1. Ag3Co2F10 in P-1: DFT-r2SCAN (remark: the magnetic order is undecided) net magnetic moment 0.00 μB/atom
2. SrGe2 (strontium digermanide) in Pnma: r2SCAN+rVV10 volume 26.6 Å³/atom; vs expt.: SrGe2 (P-3m1): volume 25.11 Å³/atom (diffraction)
3. FrV3O6(TeO3)2 in P63: DFT-r2SCAN formation energy -2.03 eV/atom
4. full-Heusler TiNi2Sn, at 4 GPa: DFT-PBEsol volume 13.5 Å³/atom; vs expt.: TiNi2Sn (Fm-3m) at ambient pressure: volume 14.11 Å³/atom (diffraction)
5. YScN2 in P3m1: DFT-PBEsol lowest optical phonon at the zone centre (negative if imaginary) 225.4 cm⁻¹, mean electronic relative permittivity 7.234, mean linear thermal expansion coefficient at 300 K 5.626 10⁻⁶/K, thermal expansion coefficient across the c axis at 300 K 7.575 10⁻⁶/K, thermal expansion coefficient along the c axis at 300 K 1.728 10⁻⁶/K, mean Grüneisen parameter at 300 K 1.106
6. TiVMo2S8 in P-1: rVV10 volume 18.4 Å³/atom
7. KBiSe2 in R-3m: DFT-r2SCAN volume 30.6 Å³/atom; vs expt.: volume 30.22 Å³/atom (298 K, diffraction)
8. ScAl(BO3)2 in R-3: DFT-PBE calculated least direct gap 4.54 eV